Simulation summary

DFT (r2SCAN) gives Mg1 Pd4 [I4/m] an occupation n_4d per Pd atom of 9.4 and an occupied Pd 4d band center relative to the Fermi level of -2.42 eV.
r²SCAN+SOC predicts that p-type conduction in cubic ZnZrF₆ has a (S²σ/τ)_max at T = 300 K of 57 ×10¹⁰ W/(m K² s), a (S²σ/τ)_max at T = 600 K of 83 ×10¹⁰ W/(m K² s) and a (S²σ/τ)_max at T = 900 K of 92 ×10¹⁰ W/(m K² s).
DFT (r2SCAN) predicts that Ca6 N5 Ni1 [P6₃/mcm] has an electric field gradient V_zz at Ca of 4.19 ×10²¹ V/m², a η of the EFG at Ca of 0.18, a Ca quadrupolar coupling constant C_Q (absolute value) of 4.14 MHz, a highest Ca NQR frequency of 0.884 MHz, an electric field gradient V_zz at Ni of -17.3 ×10²¹ V/m² and a η of the EFG at Ni of 0.47.
r²SCAN+rVV10 with HSE06 band edges gives Pm-3m Rb3AuO(110) on P-1 HfZrO4(001) [baddeleyite (001)] a valence band offset of Rb₃AuO with respect to HfZrO₄ of 3.04 eV and a conduction band offset of Rb₃AuO with respect to HfZrO₄ of -1.35 eV.
DFT (r2SCAN) gives B2 Mn1 Mo1 [Amm2] a C11 of 509 GPa, a C12 of 115 GPa, a C13 of 141 GPa, a C22 of 467 GPa, a C23 of 155 GPa and a C33 of 503 GPa.
MACE-MPA-0 (machine-learned potential) gives Mg1 S4 Se2 Zn5 [P3m1] (ε_biax = -1% in the (0001) plane) a V/N of 22 Å³/atom.
DFT (r2SCAN) predicts that Al4 Cu1 Ir1 [I422] has a formation energy per atom of -0.4 eV atom⁻¹.
DFT (r2SCAN) predicts that Ba1 Ge1 Rh1 [P2₁/c] has an occupation n_4p per Ge atom of 3.2 and an occupied Ge 4p band center relative to the Fermi level of -2.49 eV.
DFT (r2SCAN) gives Cu2 S3 Si1 [Imm2] an average QTAIM charge of Cu of 0.54 e, an average QTAIM charge of Si of 2.52 e and an average QTAIM charge of S of -1.20 e.
DFT (LDA) predicts that Cr1 Te2 [Pa-3] has a magnetic moment per atom of 0.9 Bohr magnetons per atom. Experimentally, Cr1 Te2 (P-3m1) has a saturation moment per atom of 0.5667 μB.
r²SCAN+rVV10 predicts that the Bi(01-12)–MoS₂ monolayer interface has an unrelaxed interfacial cleavage energy of 0.362 J m⁻², an interlayer distance of 3.47 Å and a WF of the contact of 4.22 eV.
DFT (r2SCAN) predicts that Al8 Rh2 Sr1 [Pbam] has a plasma frequency ω_p of 2.74 eV, a root mean square (RMS) electron velocity on the Fermi surface of 6.06 ×10⁵ m/s, a ρλ of 41.2 ×10⁻¹⁶ Ω m², a smallest intraband plasma frequency of 1.29 eV, a largest principal value of ω_p of 4.27 eV and a resistivity × MFP along the best axis of 17.7 ×10⁻¹⁶ Ω m².
DFT (r2SCAN) predicts that Ta 4f core electrons in Sn2 Ta1 [Fddd] (reference: tantalum, in space group 229) has a XPS binding energy referenced to E_F of 22.52 eV, a BE shift of 0.92 eV, a core-level binding energy shift due to initial-state effects of 0.97 eV and a core-level shift due to final-state effects of -0.05 eV.
HSE06+SOC predicts that holes in Sr4SbPO [I4mm] has a (S²σ/τ)_max at T = 300 K of 5.8 ×10¹⁰ W/(m K² s), a (S²σ/τ)_max at T = 600 K of 14 ×10¹⁰ W/(m K² s) and a (S²σ/τ)_max at T = 900 K of 25 ×10¹⁰ W/(m K² s).
GFN1-xTB (tight binding) predicts that Hg1 Pb3 Se2 Te2 [R-3m] has a Hill shear modulus of 39.48 GPa, a Hill-averaged Young's modulus of 102.8 GPa, a second-order elastic constant C11 of 127.5 GPa, a second-order elastic constant C12 of 47.75 GPa, a second-order elastic constant C13 of 76.89 GPa and a second-order elastic constant C33 of 124.9 GPa.
DFT-PBEsol predicts that Pd1 Ru1 Sc2 [Fm-3m] has a V/N of 16 Å³/atom.
DFT (r2SCAN) gives Ba2 In1 Zn3 [Fmmm] a width of the hyperbolic frequency range of 0.00 eV and a mean interband ε″ (800–2500 nm) of 32.
DFT (r2SCAN) predicts that Au1 La1 Pd1 Ti2 [I4mm] has a formation energy per atom of -0.4 eV atom⁻¹.
r²SCAN+U shifted to the HSE06 gap predicts that Fe2 O9 Se3 [P6₃/m] has an E_onset (direct absorption, α = 1/μm) of 3.71 eV, a computed absorption onset energy minus bandgap of 0.05 eV, an E_onset (direct absorption, α = 10/μm) of 3.83 eV, an absorption coefficient at 589 nm from direct transitions of 0.00 per μm and a theoretical maximum power conversion efficiency of a 0.5 μm thick solar cell from direct absorption of 0.5 %.
r²SCAN+U predicts that RbTlNpBr6 [P-31c] has an average QTAIM charge of Rb of 0.87 e, an average QTAIM charge of Tl of 0.75 e, an average QTAIM charge of Np of 2.18 e and an average QTAIM charge of Br of -0.63 e.
rev-vdW-DF2 predicts that α-HgS (-0.75% [0001] uniaxial strain) has a strain energy E_s of 0.167 meV per atom and a uniaxial tensile stress (negative in compression) of -0.274 GPa.
DFT (r2SCAN) predicts that Au1 Hf1 Pt1 [I4mm] has a real permittivity ε′ at 633 nm of 9.7 and an imaginary dielectric function ε_2(633 nm) of 8.2.
r²SCAN+rVV10 predicts that C₃H₉N₃O₃ [P-1] has an E_above_hull of 317 meV per atom, an atomisation energy per atom of 4.08 eV atom⁻¹ and a density ρ of 1.38 g cm⁻³.
DFT (r2SCAN) predicts that ScHfCu4 [P4/mmm] has a plasma frequency ω_p of 3.75 eV, a root mean square (RMS) electron velocity on the Fermi surface of 5.16 ×10⁵ m/s, a ρλ of 19.4 ×10⁻¹⁶ Ω m², a smallest intraband plasma frequency of 2.28 eV, a largest principal value of ω_p of 4.31 eV and a resistivity × MFP along the best axis of 14.6 ×10⁻¹⁶ Ω m².
r²SCAN+rVV10 predicts that Ba6 O2 Sn1 [C2/m] (remark: elastically unstable) has a C44 of -5.6 GPa, a C55 of 6.0 GPa, a C66 of 14.6 GPa, a C15 of -1.0 GPa, a C25 of 0.7 GPa and a C35 of 2.7 GPa.
r²SCAN+rVV10 gives the (110) surface of Si2BP [I-42d] a specific surface energy of 2.1 J m⁻².
DFT (r2SCAN) predicts that Ni2 Ti1 [Cmcm] (+1% [010] uniaxial strain) has a lowest Γ-point phonon frequency excluding acoustic modes (imaginary reported as negative) of 121.4 cm⁻¹.
hybrid DFT (HSE06) gives Fe substituting for Mg (Fe(Mg)) in Ca₁₀Mg₁₀Si₂₀O₆₀ glass (at.%) (remark: this method missed its lab check; a learned potential made the glass; HSE06 spreads holes too much in silica) a SD of vertical charge transition level from E_VBM across defect sites (q: +1 → 0) of 0.32 eV, a SD of vertical charge transition level from E_VBM across defect sites (q: 0 → +1) of 0.38 eV and a SD of vertical charge transition level from E_VBM across defect sites (q: -1 → 0) of 0.39 eV.
PET-OMAD-S (machine-learned potential) predicts that Pd5 Sb1 Tl1 [P4/mmm] has a K_0 of 147 GPa.
DFT (r2SCAN) predicts that Zr5Al [Cmmm] (remark: metallic, and in good metals electrons carry most of the heat) has a B/G of 2.62, a compressional wave velocity of 4.90 km/s, a shear wave velocity of 2.47 km/s, a Debye velocity of 2.77 km/s, a θ_Debye of 295 K and a minimum phonon thermal conductivity of 0.70 W/m-K.
HSEsol predicts that Lu4SnC2Sb [P-6m2] has a lowest Γ-point phonon frequency excluding acoustic modes (imaginary reported as negative) of 43.34 cm⁻¹.
DFT (r2SCAN) gives Ga2 H3 O9 P3 [P6₃/m] an E_above_hull of 0.0 meV per atom, an atomisation energy per atom of 4.69 eV atom⁻¹ and a density ρ of 3.18 g cm⁻³.